First-principles data

Q: What does HSE06 give for GaSnTe (space group R-3m)?
A: The calculated band gap is 0.00 eV.

Q: What does r2SCAN give for Al<sub>2</sub>Ga<sub>5</sub>Zn<sub>2</sub> (space group Ima2)?
A: The avg. Bader charge (Zn) is -0.11 e, the avg. Bader charge (Ga) is -0.30 e and the avg. Bader charge (Al) is 0.85 e.

Task: estimate the r²SCAN+rVV10 result for HoLa<sub>2</sub>Na<sub>3</sub>Se<sub>6</sub> (space group C2/m).
Answer: ΔE<sub>f</sub> -2.00 eV/atom

Task: estimate the r2SCAN result for NbAs<sub>2</sub> (niobium diarsenide) (space group C2/m).
Answer: density of states at the Fermi level 0.068 per eV per atom

Q: What does HSE06+D3 give for an atomically thin sheet of BSe (boron monoselenide) (space group Fmm2) (2 layers) (remark: doubtful: the cell may not be fully relaxed)?
A: The cleavage energy E<sub>cl</sub> is 0.23 J/m².

Task: estimate the a photovoltaic cell's simulation (drift-diffusion, with HSE06's gap and AMSET on r²SCAN's bands) result for clinohedrite (CaZnSiO<sub>4</sub>·H<sub>2</sub>O).
Answer: power conversion efficiency under 520 nm laser illumination 0.00 %

Q: What does r2SCAN give for Y<sub>2</sub>Si<sub>2</sub>O<sub>7</sub> (YDS) (space group P4<sub>1</sub>2<sub>1</sub>2)?
A: The G is 71 GPa and the Young's modulus E is 186 GPa.
In experiments on Y2Si2O7 (C2/m), the shear modulus is 65 GPa. In experiments on Y2Si2O7 (beta (type C), C2/m), the Young's modulus is 188 GPa (ceramic, 300 K, nanoindentation).

Q: What does r²SCAN and r²SCAN+rVV10 give for 4H-tin(IV) selenide (space group P6<sub>3</sub>mc) (remark: signs depend on the cell's orientation)?
A: The linear EO (Pockels) coefficient r<sub>51</sub> is 2.66 pm/V, the linear EO (Pockels) coefficient r<sub>13</sub> is 2.05 pm/V and the linear EO (Pockels) coefficient r<sub>33</sub> is 1.26 pm/V.

Q: What does r²SCAN + spin-orbit coupling give for monoclinic K<sub>1.5</sub>Na<sub>0.5</sub>SeO<sub>4</sub>?
A: The spin splitting ΔE<sub>VB</sub> is 0.00 meV, the valence-band spin-splitting coefficient α is 0.00 eV Å, the conduction-band spin splitting is 0.00 meV and the conduction-band spin-splitting coefficient α is 0.00 eV Å.

Task: estimate the r²SCAN+rVV10 result for C19H14N2 (space group P-1).
Answer: E(VB) − E(VB−1) 0.13 eV

Q: What does r²SCAN+rVV10 with HSE06 band edges give for Imma Zn2SnO4(100) [spinel (110)] on P42/mnm TiO2(110), fit 2?
A: The valence band lineup (Zn<sub>2</sub>SnO<sub>4</sub> measured from TiO<sub>2</sub>) is -0.196 eV and the conduction band lineup (Zn<sub>2</sub>SnO<sub>4</sub> measured from TiO<sub>2</sub>) is -0.755 eV.

Q: What does r²SCAN+rVV10 give for UHgMgI<sub>6</sub> (space group P312)?
A: The formation energy relative to the convex hull is 114 meV/atom, the atomisation energy per atom is 2.84 eV/atom, the density ρ is 4.96 g/cm3 and the E<sub>form</sub> (SOC) is -0.896 eV/atom.

Q: What does r²SCAN+rVV10 shifted to the HSE06 gap give for AcYK<sub>2</sub>Se<sub>4</sub> (space group P2/m)?
A: The direct absorption onset at α = 1 μm⁻¹ is 3.29 eV, the calculated absorption threshold measured from the band-gap energy is 0.35 eV, the direct absorption onset at α = 10 μm⁻¹ is 3.59 eV, the direct-transition absorption coefficient α(589 nm) is 0.00 per μm and the limiting efficiency of a 0.5-micrometre-thick solar cell based on the direct absorption spectrum is 2.2 %.

Q: What does r²SCAN+rVV10 give for CsLiMnSe2 (space group I-4m2)?
A: The effective mass of electrons is 1.60 m₀.

Task: estimate the rVV10 result for Sn<sub>5</sub>GeSi<sub>3</sub>C (space group Cm) (-3% biaxial strain in the (001) plane).
Answer: DOS within ~0.2 eV of E<sub>F</sub> 0.067 states/eV per atom

Q: What does r²SCAN + spin-orbit coupling give for holes in AgHgSbSe2 (space group P21/m) (remark: The undoped crystal's own electrons and holes change the coefficient by 10 μV/K or more up to 10¹⁸ per cm³ at 300 K, up to 10¹⁹ at 600 K and up to 10²⁰ at 900 K, and the second set's often at heavier doping and lower temperature too. Those values, of which some even have their sign reversed, hang on the gap, and on giving electrons and holes the same relaxation time. r2SCAN usually makes a gap too narrow. HSE06 gives these bands a gap of 0.33 eV)?
A: The Seebeck coefficient at 900 K and a carrier concentration of 1e+18 cm⁻³ is -69 μV/K, the Seebeck coefficient at 900 K and a carrier concentration of 1e+19 cm⁻³ is -33 μV/K, the Seebeck coefficient at 900 K and a carrier concentration of 1e+20 cm⁻³ is 171 μV/K and the Seebeck coefficient at 900 K and a carrier concentration of 1e+21 cm⁻³ is 125 μV/K.

Q: What does r²SCAN+rVV10 give for amorphous Al<sub>2</sub>O<sub>3</sub>-La<sub>2</sub>O<sub>3</sub>-Ta<sub>2</sub>O<sub>5</sub> (29 mol% La<sub>2</sub>O<sub>3</sub> and 13 mol% Ta<sub>2</sub>O<sub>5</sub>, balance Al<sub>2</sub>O<sub>3</sub>) (remark: a learned potential made the glass)?
A: The density ρ is 5.144 g/cm3, the elastic modulus is 112.408 GPa, the mean coordination of the cations is 5.452, the mean bond length is 2.098 Å and the formation energy is -3.382 eV/atom.

Q: What does WC give for ordered Ti<sub>0.5</sub>Zr<sub>0.5</sub>Ni (space group Amm2)?
A: The DOS within ~0.2 eV of E<sub>F</sub> is 0.708 states/eV per atom and the Fermi velocity averaged over the Fermi surface is 2.502 10⁵ m/s.

Q: What does r²SCAN + spin-orbit coupling give for IrNiMnNb (space group Pmmm)?
A: The Nb orbital magnetic moment (spin quantization axis along a) is -0.011 μ_B, the Ni orbital magnetic moment (spin quantization axis along a) is 0.002 μ_B, the orbital moment per Nb atom (M ∥ c) is -0.017 μ_B and the orbital moment per Mn atom (M ∥ c) is 0.028 μ_B.

Task: estimate the r²SCAN+rVV10 result for Li<sub>3</sub>AsO<sub>4</sub>·8H<sub>2</sub>O (space group P1).
Answer: first-neighbor distance r(H–O) 0.99 Å, first-neighbor distance r(As–O) 1.69 Å and first-neighbor distance r(Li–O) 1.91 Å

Task: estimate the HSE06 result for ZrSrAs<sub>2</sub> (space group P6<sub>3</sub>/mmc).
Answer: calculated band gap 0.00 eV

Q: What does r²SCAN+rVV10 give for FeLa<sub>2</sub>Si (space group R3m)?
A: The first-neighbor distance r(Fe–Si) is 2.38 Å, the first-neighbor distance r(La–Fe) is 3.10 Å and the first-neighbor distance r(La–Si) is 3.10 Å.

Q: What does r2SCAN give for InAu (space group Pnma)?
A: The V<sub>zz</sub>(In) is -3.74 ×10²¹ V/m², the electric field gradient asymmetry η at the indium nucleus is 0.19, the In quadrupolar coupling magnitude is 69.8 MHz and the highest In NQR frequency is 11.6 MHz.

Task: estimate the r2SCAN result for AgY<sub>4</sub>Mg<sub>3</sub> (space group P4/mmm).
Answer: length of lattice vector a 3.762 Å, lattice constant c 15.03 Å, density ρ 4.187 g/cm3, ⟨d<sub>NN</sub>⟩ 3.233 Å and mean bond length at the Mg site for 8-fold coordination 3.286 Å

Task: estimate the PBEsol result for Rb2UBr6 (space group Fm-3m) (+4.5% biaxial strain in the (001) plane, other dimensions held).
Answer: ⟨d<sub>NN</sub>⟩ 3.014 Å, d<sub>min</sub>(Rb–first shell) 3.923 Å and maximum first-shell bond length around rubidium 4.008 Å

Q: What does r2SCAN give for Al<sub>2</sub>InNP<sub>2</sub> (space group Imm2) (remark: doubtful)?
A: The directionally averaged hole effective mass (harmonic mean) is 0.329 m₀.

Q: What does r2SCAN give for WCrPt6 (space group P4/mmm)?
A: The K<sub>0</sub> is 256 GPa.

Q: What does r²SCAN+U give for K<sub>3</sub>NpP<sub>2</sub>O<sub>8</sub> (space group P2<sub>1</sub>/m)?
A: The net magnetization is 0.29 μB per atom.

Q: What does r2SCAN give for ordered Zr<sub>0.75</sub>Ti<sub>0.25</sub>O<sub>2</sub> (space group I-42m)?
A: The highest polar LO phonon frequency is 799 cm^-1.

Task: estimate the r2SCAN result for Zn<sub>16</sub>NiSc<sub>2</sub> (space group R3m).
Answer: reflectance at a wavelength of 450 nm 57 %, reflectance at a wavelength of 550 nm 54 %, reflectance at a wavelength of 633 nm 55 % and reflectance at a wavelength of 650 nm 55 %

Task: estimate the r²SCAN+rVV10 result for YAlO<sub>3</sub>(100) (Pnma) covered by CuGaS<sub>2</sub>(110) (I-42d).
Answer: separation work 1.34 J/m², minimum interfacial distance 1.91 Å and interface dipole 1.25 eV

Task: estimate the HSE06 result for Be2Zn3CdSe2Te4 (space group C2).
Answer: lowest zone-center optical phonon frequency (negative if imaginary) 47.59 cm^-1